Simulation summary

Q: What does r2SCAN+rVV10 give for P63mc CdS(11-20) on Fm-3m Na2Te(110)?
A: The work of separation is 0.476 J/m², the shortest distance across is 2.65 Å and the interface dipole is 1.08 eV.

Q: What does r2SCAN+rVV10 give for Rb3Ge2Cl7 (I4/mmm)?
A: The electrons per atom (filled shells, Rb 4p) is 6.0, the band centre from the valence band top (filled shells, Rb 4p) is -11.37 eV, the electrons per atom (filled shells, Ge 4s) is 1.9, the band centre from the valence band top (filled shells, Ge 4s) is -7.00 eV, the electrons per atom (filled shells, Ge 4p) is 1.6 and the electrons per atom (filled shells, Cl 3p) is 5.5.

Q: What does r2SCAN+rVV10 give for Au(O2)F4 (No. 2)?
A: The energy above hull is 10 meV/atom, the cohesive energy is 2.65 eV/atom, the density is 5.07 g/cm³ and the formation energy with spin-orbit coupling is -0.803 eV/atom.

Q: What does r²SCAN give for Mg5Zn4Sn (No. 123)?
A: The wavelength (dip in reflectance) is 550 nm and the reflectance (dip in reflectance) is 76 %.

Q: What does PBEsol give for the (101) facet of Ru4FeGa5 (No. 123) (11.7 Å thick film)?
A: The density of states within about 0.2 eV of the Fermi level is 0.835 states/eV per atom, the spin polarisation near the Fermi level is -7.27 % and the largest spin moment on one atom is 2.103 μB.

Q: What does PET-OMATPES (a learned potential that was trained on r2SCAN), at its own relaxed structure and not DFT's give for rock-salt cesium fluoride?
A: The volume is 27.2 Å³/atom.
When CsF (Fm-3m) is measured, the volume is 27.11 Å³/atom (diffraction).

Q: What does r²SCAN give for LaPd2Si (Cmcm)?
A: The states at the Fermi level per eV per atom of its element (La 5d) is 0.84, the states at the Fermi level per eV per atom of its element (La 4f) is 0.083, the states at the Fermi level per eV per atom of its element (Pd 4d) is 0.24 and the states at the Fermi level per eV per atom of its element (Si 3p) is 0.58.

Task: estimate the SCAN result for AgCu7 (P-6m2) (at 6 GPa).
Answer: density of states within about 0.2 eV of the Fermi level 0.300 states/eV per atom

Task: estimate the r²SCAN result for CsKPuF6 (No. 163).
Answer: magnetisation 0.21 T

Q: What does r2SCAN+SOC give for PSe2 (No. 12)?
A: The r2SCAN gap with the coupling is 0.56 eV.

Task: estimate the r2SCAN with HSE06 band edges result for the point defect Ga_Bi in Bi25GaO39 (No. 1) (Wyckoff 1a (0.25, 0.07, 0.58), at the chemical potential limit that most favors the defect) (remark: further charges may be stable).
Answer: formation energy with Fermi level in mid gap 0.54 eV

Task: estimate the PBEsol result for Au2SnSb2 (No. 166) (-1.5% (0001) biaxial strain).
Answer: density of states within about 0.2 eV of the Fermi level 0.474 states/eV per atom and mean in-plane stress, positive in tension -0.541 GPa